First-principles data

AgCo5Al6 in Cmmm by PBEsol+DMFT -> electronic specific heat coefficient 40.32 mJ/(mol K²)
Co₃PdSb₁₂ in No. 148 by r²SCAN -> E_hull 15 meV/atom, cohesive energy (E_coh) 3.21 eV atom⁻¹, D(EF) 0.27 per eV per atom, γ_bare 10.2 mJ/(mol K²), ρ 7.51 g/cm^3, formation energy with SOC -0.152 eV atom⁻¹
Bi₄GeTe₇ in No. 164 by r2SCAN+rVV10 -> entropy of lattice vibrations at 50 K 130 J/(mol K), entropy of lattice vibrations at 100 K 289 J/(mol K), entropy of lattice vibrations at 200 K 482 J/(mol K), entropy of lattice vibrations at 298 K 599 J/(mol K), entropy of lattice vibrations at 600 K 806 J/(mol K), entropy of lattice vibrations at 1000 K 960 J/(mol K); vs lab value: standard entropy 611 J/(mol K) (polycrystal, 298 K, EMF of concentration cells)
ScZrTi in No. 63 by r²SCAN -> E_hull 78 meV/atom, cohesive energy (E_coh) 4.73 eV atom⁻¹, D(EF) 1.03 per eV per atom, γ_bare 7.29 mJ/(mol K²), ρ 4.65 g/cm^3